La3Mn2N6 [I4/mmm, no. 139] by r2SCAN → principal component of the electric field gradient at the manganese site 4.84 ×10²¹ V/m², Mn-site field-gradient asymmetry parameter 0.00, Mn NQCC (absolute value) 38.7 MHz, highest pure quadrupole resonance frequency of manganese 11.6 MHz
Pt2HfGa [P6_3/mmc, no. 194] by r2SCAN → imaginary dielectric function ε2 (interband only) at 3 eV 13, imaginary dielectric function ε2 (interband only) at 5 eV 9.8
Fe2Ni [Cmmm, no. 65] by PBEsol+DMFT → largest lasting magnetic moment of any d shell in the paramagnetic regime 1.723 Bohr magnetons, max. d-shell μ_inst 2.337 Bohr magnetons
La2YCu2 [P4/mbm] by r2SCAN → plasma frequency ωp 2.92 eV, root-mean-square Fermi velocity 2.98 ×10⁵ m/s, product of resistivity and mean free path 18.3 ×10⁻¹⁶ Ω m², minimum plasma frequency 2.89 eV, largest intraband plasma frequency 2.94 eV, product of resistivity and electron mean free path along the most favourable axis 17.7 ×10⁻¹⁶ Ω m²
C7H7NO6Zn [C2/c, no. 15] by r²SCAN+rVV10 → mean atomic volume 9.1 Å3/atom; vs experiment: volume = 9.58 Å³/atom (296 K, diffraction)
V12PdSi3 [Pmmm, no. 47] by r2SCAN → principal component of the electric field gradient at the palladium site -2.89 ×10²¹ V/m², Pd-site field-gradient asymmetry parameter 0.07, Pd NQCC (absolute value) 46.1 MHz, highest pure quadrupole resonance frequency of palladium 13.8 MHz
amorphous hafnium zirconium yttrium oxide (Zr/(Hf+Zr+Y) = 0.4, Y/(Hf+Zr+Y) = 0.16) by r²SCAN+rVV10 (remark: a learned potential made the glass) → average Hf Born effective charge Z* 5.04 e, average O Born effective charge Z* -2.53 e, average Y Born effective charge Z* 3.92 e, average Zr Born effective charge Z* 5.03 e
Ag4TeO4S [P2_13, no. 198] by HSE06 → computed widest DOS gap near the Fermi level EF 1.806 eV, computed E_gap (HOMO-LUMO) 1.806 eV
HfS2 [R-3m], interstitial Hf, in the growth that favours it most by r²SCAN+rVV10 with HSE06 band edges (remark: further charges may be stable) → defect formation energy E^f for a mid-gap Fermi level -3.73 eV
SrRhSn [P4/nmm, no. 129], uniaxial strain ε = +3% along [110] by rev-vdW-DF2 → mean atomic volume 26.7 Å3/atom
famatinite Cu3SbS4, uniaxial strain ε = -1% along [100] by SevenNet-l3i5 (machine-learned potential) → minimum optical phonon frequency ω_min at the Γ point (imaginary modes negative) 59.30 cm^-1
Zr4CoPd [P4/mmm] by EAM (force field) → K0 123 GPa
MnSiO3 clinopyroxene by Boltzmann equation in r²SCAN+U (remark: without scattering by spins) → ratio of maximum to minimum directional lattice thermal conductivity at 300 K from the Boltzmann transport equation with r2SCAN+U 2.15, lowest directional κL at 300 K (r2SCAN+U, phonon BTE) 2.69 W/mK, mean phonon thermal conductivity κph at 300 K calculated using r2SCAN with a Hubbard U correction 3.76 W/mK
Ba2IrAl [R3m, no. 160] by HSE06 → K0 19 GPa
Ir5Al6 [Immm, no. 71] by r2SCAN → average Bader volume per Ir atom 25.5 Å³, average Bader volume per Al atom 4.9 Å³
Cr3AgO8 [C2/m, no. 12] by MACE-MPA-0 (machine-learned potential) → mean atomic volume 14.2 Å3/atom
La4Ru2Ag5 [P2/m, no. 10] by r2SCAN → ρλ figure of merit along the worst transport axis 33.5 ×10⁻¹⁶ Ω m²
WPd5Cu4 [P4/mmm, no. 123] by r2SCAN → density of states at the Fermi energy 0.50 per eV per atom
Y3Ge7 [Cmmm, no. 65], biaxially strained by +3.6% in the (001) plane by r2SCAN → mean atomic volume 21.5 Å3/atom
Sr2NiRh3Sn4 [P-4m2, no. 115] by r2SCAN → Sn 5p PDOS per atom integrated over occupied states 2.9, occupied Sn 5p band center relative to the Fermi level -2.97 eV
YPtAl5 [P4/mmm, no. 123] by r2SCAN (remark: metallic, and in good metals electrons carry most of the heat) → bulk-to-shear modulus ratio 1.50, vl 5.96 km s⁻¹, vt 3.54 km s⁻¹, average elastic wave velocity vm 3.92 km s⁻¹, θ_Debye 443 K, κL,min 1.0 W/mK
Mg2Cu2Zn [C2/c, no. 15] by r2SCAN → average Bader volume per Mg atom 6.5 Å³, average Bader volume per Cu atom 22.2 Å³, average Bader volume per Zn atom 21.0 Å³
Cu3GaGe [Pmmn, no. 59] by r2SCAN → ρλ figure of merit along the worst transport axis 13.5 ×10⁻¹⁶ Ω m²
Sr4P2BrCl [P2/m, no. 10] by r²SCAN+rVV10 → hole mass along the b-axis 1.9 m₀, mh at 9° to the (100) plane normal 4.0 m₀, hole effective mass at 9° from the c axis 6.6 m₀
C14H12B2O4 [P2_1/c, no. 14] by r²SCAN+rVV10 → band-gap shift per unit pressure -73.9 meV/GPa, computed dE_g/d ln V 0.95 eV, computed volume deformation potential of the minimum direct band gap 0.77 eV, bulk modulus B 12.8 GPa
BaThTe4 [C2/m, no. 12] by r²SCAN+rVV10 → mean atomic volume 35.3 Å3/atom
Ag2GaAlTe4 [I-4] by r²SCAN+rVV10 → Te-site field-gradient asymmetry parameter 0.95
Ge2ON2 [Cmc2_1, no. 36] by r2SCAN → bulk-to-shear modulus ratio 1.30, vl 6.16 km s⁻¹, vt 3.80 km s⁻¹, average elastic wave velocity vm 4.19 km s⁻¹, θ_Debye 520 K, κL,min 1.3 W/mK
ZnIn2Se4 [R3m, no. 160] by rVV10 → heat of formation -0.49 eV per atom
W4Zn3 [C2/m] by r2SCAN → magnetic moment per atom 0.00 μB/atom
Ag2CuF4 [I4/mmm, no. 139] by r²SCAN+U → principal component of the electric field gradient at the silver site -5.04 ×10²¹ V/m², Ag-site field-gradient asymmetry parameter 0.00, principal component of the electric field gradient at the copper site 28.0 ×10²¹ V/m², Cu-site field-gradient asymmetry parameter 0.00, Cu NQCC (absolute value) 149 MHz, highest pure quadrupole resonance frequency of copper 74.5 MHz
Hf9In2Ga25 [I4/mmm, no. 139], distant pair by HSE06 → density of states within about 0.4 eV of the Fermi energy 0.218 states/eV per atom